The first ionization energy is 581 kJ/mol for plutonium (Pu), 576 kJ/mol for americium (Am), 578 kJ/mol for Cm, 598 kJ/mol for Bk, 606 kJ/mol for Cf and 614 kJ/mol for Es.